Calculated properties

HSE06+D3(BJ) gives H₄Hf₂S₃Se (Cm) a bulk modulus K of 21 GPa.
r2SCAN+rVV10 with HSE06 band edges predicts that cubic MnS(100) grown on rhombohedral Al₂O₃(11-23) has a band offset VBM(film) − VBM(substrate) of 3.18 eV and a band offset CBM(film) − CBM(substrate) of -2.19 eV.
rev-vdW-DF2 gives zinc-blende boron arsenide an elastic stiffness constant C33 of 268 GPa, an elastic stiffness constant C44 of 146 GPa and an elastic stiffness constant C66 of 146 GPa. In the lab, it shows a C44 of 173 GPa (single crystal, 295 K, picosecond interferometry).
PBEsol predicts that AlGa₂Mn₃ (Cmmm) (sheared by +3% between the [010] and [001] axes) has a lowest ω_opt(Γ) (< 0 if imaginary) of 161.1 cm^-1.
r2SCAN predicts that Al₉BaFe₂ (P6/mmm) has an average on-site force constant of Ba of 52 N/m, an average on-site force constant of Fe of 207 N/m and an average on-site force constant of Al of 111 N/m.
r2SCAN+rVV10 shifted to the HSE06 gap predicts that C₃H₈INO₂ (P2₁/c) has a static refractive index n(0) of 1.65, an electronic dielectric constant of 2.73, a refractive index n (λ = 589 nm) of 1.68, a long-wavelength birefringence of 0.027, a Δn at 589 nm of 0.027 and a Vd of 38.
r2SCAN+rVV10 shifted to the HSE06 gap gives C₁₄H₁₈N₂S₆ (P-1) a calculated excess of the optical onset over the energy gap of 0.12 eV, a direct-transition absorption onset at α = 10 × 10⁴ cm⁻¹ of 1.92 eV and a maximum theoretical PV efficiency for a 0.5-micrometer-thick absorber (direct absorption only) of 24.5 %.
r2SCAN predicts that OPtTe (P4/mmm) has a volume per atom of 17 Å^3/atom.
r2SCAN+rVV10 predicts that amorphous Al53Hf29Si18 oxide (remark: a learned potential made the glass) has an ion-clamped dielectric constant of 3.18 and a static dielectric constant of 10.7.
r2SCAN predicts that LaNbMnGe2 (I-4m2) has an average Bader volume of La of 22.1 Å3, an average Bader volume of Nb of 18.0 Å3, an average Bader volume of Mn of 15.2 Å3 and an average Bader volume of Ge of 23.5 Å3.
r2SCAN gives ErNaP₂S₆ (P-1) an αe of 2.61, a stabilisation energy of the electron polaron of 65 meV, a polaron-renormalized electron effective mass of 1.8 m_e and an average ħω_LO of 24 meV.
r2SCAN predicts that CoLiPtS₄ (Imma) has a minimum cobalt–sulfur bond distance d_min of 2.27 Å, a minimum platinum–sulfur bond distance d_min of 2.38 Å and a minimum lithium–sulfur bond distance d_min of 2.39 Å.
r2SCAN gives Ga₂TiZr₆ (P-62m) a volume per atom of 21 Å^3/atom.
r2SCAN+rVV10 predicts that CsHgLiS₂ (Cmme) (evaluated at temperature T = 300 K) has a phonon thermal conductivity along the a axis of 1.6 W/m-K, a κL along b of 0.79 W/m-K and a κL,c of 1.2 W/m-K.
r2SCAN with HSE06 band edges gives a La-on-Zr substitution in HZO (Cmmm) (growth conditions most conducive to defect formation) a formation energy (charge +1, Fermi level at VBM) of 3.03 eV, a formation energy (charge 0, Fermi level at VBM) of 2.95 eV and a formation energy (charge -1, Fermi level at VBM) of 3.54 eV.
r2SCAN+rVV10 gives AlS₃Si (P-31m) a bulk-to-shear modulus ratio of 1.78, a longitudinal acoustic velocity of 5.30 km s⁻¹, a transverse elastic wave velocity vt of 3.00 km s⁻¹, a mean acoustic wave velocity of 3.34 km s⁻¹, a T_Debye of 369 K and a κL,min of 0.87 W/m-K.
r2SCAN predicts that Al₂Ba₃O₈Th (P2₁) has a ρ_calc of 6.32 g/cm3, an energy relative to the most stable decomposition products of 5 meV atom⁻¹ and an E_coh of 6.36 eV atom⁻¹.
HSE06 gives AgAu₂CsSe₂ (C2/c) a total energy minus that of the C2/m configuration in which 67% of pairs are unlike of 2.323 meV atom⁻¹.
r2SCAN predicts that CuF₆LiSr (P312) (uniaxially strained by +1.5% along [1-100]) (remark: without LO-TO splitting) has an ω_max(Γ) of 518 cm^-1.
r2SCAN+U gives CoCrO₁₂V₄ (P1) an average on-site plus induced spin moment μs per Co of 3 μB and an average on-site plus induced spin moment μs per Cr of 3 μB.
r2SCAN predicts that AlCsCuF₆ (Pnma) has a formation energy per atom of -3.1 eV atom⁻¹.
r2SCAN gives C49 zirconium disilicide (12 GPa) a maximum first-shell bond length around silicon of 2.891 Å and a change in cell volume of -7.736 %.
r2SCAN gives NbO₅V (Pnma) a clamped-ion permittivity ε∞ computed with the r2SCAN functional of 4.84.
r2SCAN gives CoPd₄Pt₃ (C2/m) an unsigned quadrupole coupling constant (QCC) of Co of 45.3 MHz and a highest nuclear quadrupole resonance frequency of cobalt of 9.48 MHz.
r2SCAN+U predicts that O₇UY₃ (Cmcm) has a me* of 4.20 m_e.
r2SCAN+rVV10 predicts that Ba₂IrNSn (P4/mmm) has a calculated electronic band gap of 0.0 eV.
r2SCAN gives NbWSi2C4 (P3m1) a lowest ω_opt(Γ) (< 0 if imaginary) of 88.12 cm^-1.
r2SCAN gives CeNa₃S₆Sb₂ (C2/m) a formation energy per atom of -1.2 eV atom⁻¹.
r2SCAN+rVV10 gives CoO₈Pt₃ (R-3m) (evaluated at temperature T = 600 K) a 50% thermal conductivity accumulation frequency at 100 nm grain size of 111 cm^-1 and a 90% thermal conductivity accumulation frequency at 100 nm grain size of 228 cm^-1.
r2SCAN+U gives CaCr2O4 (Fd-3m) an average on-site plus induced spin moment μs per Cr of 3 μB.
r2SCAN+rVV10 predicts that Br₆RhTl₂ (Fm-3m) has an electronic density of states at the Fermi level N(EF) of 0.77 per eV per atom.
r2SCAN predicts that LiZnVO4 (Imma) has an electron m* (∥ a) of 4.2 m_e, a me* along b of 6.1 m_e and an electron effective mass me* along the c direction of 9.1 m_e.